First-principles data

Measurements on LiAl (Fd-3m) find a = 6.37 Å (δ, cubic) and a density of 1.725 g/cm³ (δ, cubic). With PBEsol, we obtain for beta-lithium aluminide (No. 227) a lattice parameter along the a axis of 6.320 Å, a density ρ of 1.785 g/cm³, a mean nearest-neighbour (NN) spacing of 2.736 Å, a shortest Al nearest-neighbour distance of 2.736 Å and a d<sub>max</sub> from Al to its first coordination shell of 2.736 Å.

Measurements on K2ZnCl4 (Pnma) find a volume of 27.97 Å³/atom (diffraction). With r2SCAN+rVV10, we obtain for KZC (No. 62) a volume per atom of 27.4 Å^3/atom.

Measurements on CaS (Fm-3m) at ambient pressure find a static permittivity of 9.3. Calculations on rock salt calcium sulphide (under 4 GPa pressure) with PBEsol yield a static dielectric constant of 10.7.

Calculations on Bi<sub>2</sub>Ca<sub>2</sub>Ba (No. 36) with r2SCAN+rVV10 yield a density ρ of 5.63 g/cm³, an energy relative to competing phases of 13 meV per atom and a crystal binding energy relative to isolated atoms of 3.47 eV/atom.

With SevenNet-0 (machine-learned potential), we obtain for W2TaC3 (P-6m2) a frequency of the lowest Γ-point optical mode (negative values denote imaginary frequencies) of 73.13 1/cm.

With r2SCAN, we obtain for In<sub>3</sub>Rh<sub>4</sub>Sc (No. 229) a calculated bandgap of 0.00 eV.

With HSE06, we obtain for NbCuBr<sub>3</sub>Cl<sub>3</sub> (No. 146) a calculated bandgap of 1.50 eV.

Calculations on a nanosheet of ScSbSe<sub>2</sub>Te (No. 160) (3 layers thick) with PET-OMat-S+D3(BJ) (machine-learned potential) yield an energy of cleavage of 0.51 J m-2.

With AM05, we obtain for AgScSe<sub>2</sub> (No. 164) ((0001) plane strained biaxially by +0.75%) an electron band mass of 0.46 m0.

Calculations on NbCrN<sub>2</sub> (No. 194) with r2SCAN yield a maximum local moment m<sub>max</sub> of 2.35 Bohr magnetons, a spontaneous magnetization of 0.00 T and an E(lowest non-FM order) − E(FM) of -29 meV per magnetic atom.

With PBEsol, we obtain for Ir<sub>2</sub>GeSi (No. 11) a net spin moment of 0.00 μ_B/atom.

Calculations on NaInSe2 (R-3m) with TASK yield an electron band mass of 0.42 m0.